Reported measurements

formula	unit cell volume (measured) [Å³]
CuAl2O4 (spinel, Fd-3m, Z = 8, single crystal, synthetic, single-crystal XRD)	527.3
C11H8AuCl2N (Cc, 92 atoms per cell, 293 K, diffraction)	1098
Cs4Ru2Cl10O (Pbca, Z = 4, 293 K, diffraction)	2045
CdHg3C6S6N6Cl2 (R3c, hexagonal axes, 288 atoms per cell, diffraction)	6517
AgZn (β, CsCl type, Pm-3m, Z = 1)	31.26
CoSn2 (tetragonal, I4/mcm, 12 atoms per cell)	220.5
In3Y (Pm-3m, Z = 1, 300 K, X-ray diffraction)	96.98
Mn4N (ε, cubic perovskite type, Pm-3m, 5 atoms per cell, powder, Debye-Scherrer X-ray diffraction)	57.87
Tl4GeS4 (Cc, Z = 4, diffraction)	990.4
CeRhSi3 (I4mm, Z = 2, polycrystal, 295 K, powder X-ray diffraction)	175.5
UH6Br2O5 (P21/c, 56 atoms per cell, 193 K, diffraction)	815.1
Mo3Al2C (β-Mn type, P4132, Z = 4, polycrystal)	323.3
NaCr2O4 (Pnma, 28 atoms per cell, 5 K, time-of-flight neutron powder diffraction)	272.4
Tc (hcp, P63/mmc, 2 atoms per cell)	28.61
MgTl (Pm-3m, 2 atoms per cell, diffraction)	48.03
NaAuF4 (KBrF4 type, I4/mcm, Z = 4, X-ray powder diffraction)	333.7